DFT results

[HSE] PuMn2Na3Se6 (space group C2/m, #12): calculated gap of one spin = 3.19 eV
[r²SCAN] Ti4PdPt (space group P4/mmm): volume = 15.9 Å³/atom
[GGA-PBEsol] Sn6SiGe3 (space group R3m, #160): volume = 29.5 Å³/atom
[GGA-PBEsol] InLi2RbCl6 (space group R-3, #148), neutral chlorine-site vacancy (V_Cl), cell size N_atoms = 30: net spin moment of the cell = 1 μB, largest spin moment on one atom = 0.277 μB
[r²SCAN] Ta3GdO9 (space group Pnma, #62): largest spin moment within a sphere = 6.89 μB, best other order less best altermagnet = -0.1 meV per magnetic atom
[r²SCAN] Rh4Sc5La (space group P4/mmm, #123): colour CIELAB (L*) = 78, colour CIELAB (a*) = -2, colour CIELAB (b*) = 13, colour CIELAB (C*) = 13
[r²SCAN+DMFT at 600 K with a fixed double counting] VCaN2 (space group R-3m, #166), double counting: fixed, bands: r2scan, kelvin: 600: magnetic ions' share of the states at the poorer edge of the gap by DMFT, taken as 0 if there is no gap or a wide band sets it = 0.00 %
[r²SCAN] marcasite ferrous disulfide: lattice constant a = 4.428 Å, lattice constant b = 5.401 Å, lattice constant c = 3.380 Å, density = 4.929 g/cm³, mean distance to the nearest neighbour = 2.213 Å, shortest distance from Fe to its first shell of neighbours = 2.227 Å; vs measured: a = 4.447, b = 5.429, c = 3.385 Å (marcasite, single crystal, 160 K, Pnnm setting, single-crystal X-ray diffraction, on the paper's own axes), density 4.887 g/cm³ (marcasite, specific gravity)
[PBE+U] VCl3 (space group R-3): calculated band gap = 1.36 eV; vs measured: VCl3 (R-3): band gap 2.08 eV (film, 1 layer, 4.3 K, scanning tunnelling spectroscopy)
[optPBE-vdW] CuP2MoSe6 (space group C2/m, #12): density of states within about 0.4 eV of the Fermi level = 0.449 states/eV per atom, spin polarisation near the Fermi level = -5.46 %, largest spin moment on one atom = 0.311 μB
[r²SCAN+rVV10] Ti2Hg3Cs2S8 (space group P-1, #2): energy above hull = 35 meV/atom, cohesive energy = 3.58 eV/atom, density = 4.89 g/cm³, formation energy with spin-orbit coupling = -1.038 eV/atom
[r²SCAN] OsSr2H6(331) slab (space group Fm-3m, #225), terminated by 2 H, with SrH beneath: filled surface states above valence top = 0.57 eV, empty surface states below conduction bottom = 0.22 eV, tensile surface stress averaged over directions = 0.6 N/m